Calculated properties

Dy₂Sc₃S₆ in C2/c, #15 by r2SCAN meta-GGA (remark: 4f levels left out) -> computed VBM–CBM gap 0.0 eV
double perovskite La₂FeCrO₆ in R-3, #148 by r2SCAN+rVV10 -> heat of formation -3.0 eV atom⁻¹
BeCo₂OF₄ in I4₁/amd, #141 by r2SCAN+U -> largest local moment 2.60 Bohr magnetons, saturation magnetization 0.00 T, FM stabilisation energy against the most favourable competing order -15 meV per magnetic atom
Cs₇GdO₄S in R3, #146 by DFT (PBE) -> density 4.03 g/cm³, energy relative to the most stable decomposition products 48 meV/atom, cohesive energy 3.30 eV atom⁻¹
MgCdO₂ in Fd-3m, #227 by HSE06 hybrid DFT -> computed smallest valence-to-conduction band separation at the same k-point 2.93 eV
Sr2Si2I in P63/mmc by r2SCAN+rVV10 -> magnetization M 0.0 μB/atom
CaAc2HfS6 in P21/c by r2SCAN with independent particles and HSE06's gap, at 589 nm -> Δn at 589 nm (for hν < direct Eg) 0.057, refractive index n at 589 nm (below the direct band gap) 2.57
NiSeI in P3m1, #156, double counting: following, kelvin: 600 by PBEsol+DMFT at 600 K -> magnetic-ion character at the poorer band edge in DMFT, set to 0 if gapless or if a wide band determines the gap 0.0 %
Ca2Ir2Si in Immm by r2SCAN meta-GGA -> bulk elastic modulus 105 GPa
LiHgAs in F-43m, #216 by PET-OMat-S (machine-learned potential) -> atomic volume 22 Å^3/atom
Heusler MnFe₂Si by DFT-LDA -> atomic volume 10 Å^3/atom [measured: volume 10.92 Å³/atom (diffraction)]
Ce₃Si₂ in P4/mbm, #127 by r2SCAN meta-GGA (remark: the magnetic order is undecided) -> magnetization M 0.0 μB/atom